DFT results

crystal	symmetry	case	theory	remark	result	measured
MnV2(PO4)3	No. 15	-	r2SCAN+U	-	energy above hull (E_hull) 4 meV atom⁻¹; density of states at the Fermi level 0.16 per eV per atom; γ_band 6.8 mJ/(mol K²); D_calc 3.35 g/cm³	-
Li3Pd3Al2	R3m	-	DFT-r2SCAN	-	energy above hull (E_hull) 0.0 meV atom⁻¹; E_coh 3.70 eV/atom; density of states at the Fermi level 0.33 per eV per atom; γ_band 6.16 mJ/(mol K²); D_calc 5.99 g/cm³	-
α2-Au3Zn	-	-	DFT-r2SCAN	-	energy above hull (E_hull) 0.0 meV atom⁻¹; E_coh 3.08 eV/atom; density of states at the Fermi level 0.19 per eV per atom; γ_band 1.80 mJ/(mol K²); D_calc 16.39 g/cm³; heat of formation with spin-orbit effects included -0.158 eV/atom	-
V2IrTe6(010) surface	No. 12	t_film = 4.0 Å	PBEsol+DMFT	-	coefficient of the T-linear term in the electronic heat capacity 80.820 mJ/(mol K²)	-
Y3Ni3Ga	No. 63	-	DFT-r2SCAN	-	energy above hull (E_hull) 10 meV atom⁻¹; E_coh 4.66 eV/atom; density of states at the Fermi level 0.72 per eV per atom; γ_band 11.83 mJ/(mol K²); D_calc 6.43 g/cm³	-
V12AlGe3	No. 47	-	DFT-r2SCAN	-	energy above hull (E_hull) 26 meV atom⁻¹; E_coh 4.79 eV/atom; density of states at the Fermi level 1.18 per eV per atom; γ_band 44.5 mJ/(mol K²); D_calc 6.59 g/cm³	-
Hf2VRh	P4/mmm	-	DFT-r2SCAN	-	energy above hull (E_hull) 0.0 meV atom⁻¹; E_coh 6.23 eV/atom; density of states at the Fermi level 0.83 per eV per atom; γ_band 7.80 mJ/(mol K²); D_calc 11.95 g/cm³; heat of formation with spin-orbit effects included -0.525 eV/atom	-
TiV7	No. 166	-	DFT-r2SCAN	-	energy above hull (E_hull) 28 meV atom⁻¹; E_coh 4.65 eV/atom; density of states at the Fermi level 1.36 per eV per atom; γ_band 25.68 mJ/(mol K²); D_calc 5.96 g/cm³	-
ZrMnIr	No. 74	-	PBEsol+DMFT	-	coefficient of the T-linear term in the electronic heat capacity 24.606 mJ/(mol K²)	-
Mn3Si	No. 223	-	PBEsol+DMFT	-	coefficient of the T-linear term in the electronic heat capacity 36.424 mJ/(mol K²)	Mn3Si (Fm-3m): Sommerfeld coefficient 68.8 mJ/(mol K²) (roughly, at low temperatures, from the heat capacity, on a polycrystal)
Ba2ScSbO6	Fm-3m	-	r2SCAN, harmonic	-	r²SCAN-calculated S_vib at 298 K 221 J/(mol K); r2SCAN wavenumber of the highest optical mode at Γ excluding the non-analytical term 748 1/cm; phonon ω_min (r2SCAN, negative if imaginary, else 0) 0 1/cm; min ω_opt(Γ) (r2SCAN, < 0 if imaginary) 120 1/cm; mean vibrational frequency from the r²SCAN functional 312 1/cm; E_ZPE (r2SCAN) 58.0 meV atom⁻¹	-
La2Pt4AuSb3	No. 115	-	DFT-r2SCAN	-	energy above hull (E_hull) 29 meV atom⁻¹; E_coh 5.09 eV/atom; density of states at the Fermi level 0.39 per eV per atom; γ_band 9.2 mJ/(mol K²); D_calc 11.98 g/cm³; heat of formation with spin-orbit effects included -0.900 eV/atom	-
PrPdHg	No. 189	-	DFT-r2SCAN	4f levels left out	energy above hull (E_hull) 0.0 meV atom⁻¹; density of states at the Fermi level 0.67 per eV per atom; γ_band 4.77 mJ/(mol K²); D_calc 10.71 g/cm³; heat of formation with spin-orbit effects included -0.763 eV/atom	-
La4Ir2I3	P-3m1	-	a learned potential, harmonic, at constant volume, without any electrons' part, on a structure that the potential relaxed and DFT didn't	-	harmonic heat capacity at 298 K by a learned potential 220.5 J/(mol K)	-
Nb2Mn3Sn	No. 166	with the lattice vectors of Nb2Mn3Ge	PBEsol+DMFT	-	coefficient of the T-linear term in the electronic heat capacity 94.80 mJ/(mol K²)	-
Ti(CO3)2	No. 14	-	a learned potential, harmonic, on a structure that the potential relaxed and DFT didn't	-	ω_upper/ω_lower of the lowest phonon gap (MLIP, 1 if none) 1.22; vibrational zero-point energy calculated with a machine learning force field 113.3 meV atom⁻¹; S_vib (298 K, MLIP) 135.0 J/(mol K)	-